Simulation summary

[DFT (PBEsol)] BaPbTiNbO6 (space group I4/mmm), at 3 GPa: volume per atom = 12.6 Å3/atom
[r2SCAN meta-GGA] RbPbScF6 (space group Imma): volume per atom = 18.1 Å3/atom
[r2SCAN meta-GGA] LaSrC4 (space group Imma): volume per atom = 17.8 Å3/atom
[r2SCAN meta-GGA] Fe4ZrSc (space group F-43m): volume per atom = 14.7 Å3/atom
[r2SCAN meta-GGA] PtMgLa (space group Pnma): volume per atom = 23.4 Å3/atom
[DFT (PBEsol)] Ni3Al2Ge2 (space group R-3m): volume per atom = 13.2 Å3/atom
[r2SCAN meta-GGA] La3Au8Sn3 (space group Immm): volume per atom = 23.1 Å3/atom
[r2SCAN+rVV10] Y4SbSe2 (space group Cmcm): volume per atom = 26.4 Å3/atom
[PET-MAD-S 1.6 (machine-learned potential)] AlCuRu2 (space group P4mm): volume per atom = 13.0 Å3/atom
[r2SCAN meta-GGA] Pd3Ni (space group Cmcm): volume per atom = 14.1 Å3/atom
[DFT (PBEsol)] NiYP2 (space group I-4m2): volume per atom = 16.1 Å3/atom
[revTPSS] Al2MgO4 spinel (space group Fd-3m): volume per atom = 9.6 Å3/atom [expt.: volume 9.87 Å³/atom (diffraction)]
[BLYP] IrCdRbBr4Cl2 (space group C2): volume per atom = 35.7 Å3/atom
[r2SCAN+rVV10] ordered Rb0.5K0.5SnBr3 (space group R3): volume per atom = 36.5 Å3/atom
[PET-MAD-S 1.6 (machine-learned potential)] Ga3CdCa (space group I-4m2): volume per atom = 20.9 Å3/atom
[MACE-MPA-0+D3(BJ) (machine-learned potential)] Zn2In4SeS7 (space group Pm): volume per atom = 23.2 Å3/atom
[PET-MAD-S 1.6+D3(BJ) (machine-learned potential)] Zn4SSe3 (space group P-43m), at 4 GPa: volume per atom = 20.4 Å3/atom
[MACE-MPA-0 (machine-learned potential)] K2AcLaS4 (space group P2/m): volume per atom = 30.6 Å3/atom
[r2SCAN+rVV10] PtNiSb4 (space group P2/m): volume per atom = 22.2 Å3/atom
[r2SCAN meta-GGA] Ta4N (space group P2_1/c): volume per atom = 15.5 Å3/atom
[r2SCAN+rVV10] GeWS2Se2 (space group C2/m): volume per atom = 21.4 Å3/atom
[r2SCAN meta-GGA] TiV2Au (space group Ama2): volume per atom = 15.2 Å3/atom
[r2SCAN+rVV10] AcTlCl4 (space group Pnma): volume per atom = 28.2 Å3/atom
[GFN1-xTB (tight binding)] SiSn (space group P63mc), at 1 GPa: volume per atom = 27.1 Å3/atom
[DFT (PBEsol)] Nb6Cr5Ni (space group Immm): volume per atom = 14.3 Å3/atom
[PET-OMat-S (machine-learned potential)] HgAu2SiS2Se2 (space group C2): volume per atom = 28.7 Å3/atom
[DFT (PBEsol)] Ru4GeSi (space group P4/mmm): volume per atom = 14.9 Å3/atom
[r2SCAN meta-GGA] InLa3O6 (space group R-3): volume per atom = 16.9 Å3/atom
[r2SCAN+rVV10] Pd2NbYSe5 (space group C2/m): volume per atom = 21.5 Å3/atom
[r2SCAN meta-GGA] Al2CuZr (space group R-3m): volume per atom = 16.0 Å3/atom
[r2SCAN meta-GGA] CuCeAs2 (space group P4/nmm): volume per atom = 19.9 Å3/atom
[r2SCAN meta-GGA] SrLa2TaO6 (space group R-3): volume per atom = 15.4 Å3/atom